First-principles data

Cl5MnSc (C2/c, monoclinic) by r²SCAN+U+rVV10 -> per-atom electron population of the occupied Mn(3d) states 5.2, band center ε_3d − E_VBM of occupied Mn states -2.39 eV, per-atom electron population of the occupied Sc(3d) states 1.5, per-atom electron population of the occupied Cl(3p) states 5.5, band center ε_3p − E_VBM of occupied Cl states -1.80 eV
AuIn6Sr (P4/mmm, tetragonal) by DFT-r2SCAN -> mean atomic volume 26.9 Å3/atom
CuIrO6Sr3 (C2/c, monoclinic) by DFT-r2SCAN -> ΔE_hull 0.0 meV/atom, cohesive energy 5.16 eV/atom, crystal density 6.73 g cm⁻³, SOC-corrected formation energy -2.130 eV/atom
GeO8Zr3 (I-42m, tetragonal), H_i center by DD-RSH-CAM -> E(−/+) - E_VBM 5.02 eV, E_CBM - E(−/+) 1.72 eV
O7V3 (C2/c, monoclinic) by r²SCAN+U -> crystal density 3.59 g cm⁻³, signed distance to the hull of all other phases (positive above) 1 meV/atom [experiment: density 3.46 g/cm³ (single crystal, macroscopic density)]
zinc-blende AlN, (001) biaxial strain, ε = -1.5% by DFT-r2SCAN -> lowest zone-center optical phonon frequency (negative if imaginary) 676.6 cm^-1, average κ_L at 300 K 341.5 W/m·K, basal-plane (⊥ c) lattice thermal conductivity at T = 300 K 336.0 W/m·K, lattice thermal conductivity κ_L along c at 300 K 352.6 W/m·K, directionally averaged lattice thermal conductivity at 300 K without isotope scattering 342.2 W/m·K [experiment: unstrained AlN (P63mc): thermal conductivity 250 W/(m K) (ceramic), thermal conductivity 170 W/(m K) (packaging ceramic); unstrained AlN (hexagonal, P63mc): thermal conductivity 285 W/(m K)]
FNZr (P2_1/c, monoclinic) by DFT-r2SCAN -> net magnetic moment μ 0.00 μB per atom
MoSe4W (P-6m2, hexagonal) by r²SCAN+rVV10 -> ΔE_hull 3 meV/atom, cohesive energy 4.88 eV/atom, crystal density 7.97 g cm⁻³, SOC-corrected formation energy -0.669 eV/atom
AgNa2Sb (Cmcm, orthorhombic) by r²SCAN+rVV10 -> second-order elastic constant C11 55.7 GPa, second-order elastic constant C12 7.5 GPa, second-order elastic constant C13 6.6 GPa, second-order elastic constant C22 56.7 GPa, second-order elastic constant C23 27.6 GPa, second-order elastic constant C33 62.6 GPa
Fe4GaMn(12-2) (P-1, triclinic) by DFT-r2SCAN -> surface formation energy 2.04 J/m^2
Sc2PtSi (Amm2) by DFT-r2SCAN (remark: metallic, and in good metals electrons carry most of the heat) -> Pugh's ratio B/G 2.32, longitudinal sound velocity v_L 5.09 km/s, v_t 2.66 km/s, mean sound velocity v_m 2.98 km/s, Debye temp. 335 K, glass limit of κ_lat 0.83 W/m·K
a-Te54.4Se25.6Sb15Ge5 by DFT-HSE06 (remark: a learned potential made the glass) -> theoretical bandgap energy with band tails omitted 1.322 eV
ErRuGe (Pnma) by DFT-r2SCAN -> ratio of absorption cross-section to particle volume for a small sphere suspended in water at wavelengths of 400 to 700 nm 15 μm²/μm³, ratio of absorption cross-section to particle volume for a small sphere suspended in water at wavelengths of 700 to 1350 nm 5.4 μm²/μm³
beta-BeO, (001) biaxial strain, ε = -1% by Tersoff (force field) -> mean atomic volume 7.8 Å3/atom [experiment: unstrained BeO (P42/mnm): volume 6.97 Å³/atom (diffraction)]
pyrochlore Lu2O7Sn2 by DFT-HSE06 -> theoretical band gap 4.40 eV
S4SeZn5 (I-4m2, tetragonal), S_Se center, growth conditions most conducive to defect formation by r²SCAN with HSE06 band edges -> E_f(q = 0, E_F = E_VBM) -0.07 eV